First-principles data

Compound; Space group; System; experiment; Method; Phonon-limited basal-plane resistivity at 300 K [μΩ cm]; Phonon contribution to the c-axis resistivity at 300 K [μΩ cm]; λ_ep; Electron mean free path at 300 K [nm]
Ag2CuAl; P4mm; -; -; r2SCAN; 5.369; 6.319; 0.274; 18.71
SrAlPd2Ga; I-4m2; lattice fixed to that of SrMgPd2Ga; -; r2SCAN; 10.40; 32.57; 0.421; 9.092
RuPd; P-3m1; -; -; r2SCAN; 10.34; 15.99; 0.468; 6.941
HfCuSn; P-6m2; -; -; r2SCAN; 87.78; 77.98; 0.352; 4.731
ReO3; P6_322; -; ReO3 (Pm-3m): resistivity = 9.2 μΩ cm (295 K), resistivity = 10 μΩ cm (300 K); PBEsol; 15.89; 12.58; 0.188; 17.03
Cu5In; P-62m; -; -; PBEsol; 4.853; 3.491; 0.235; 20.56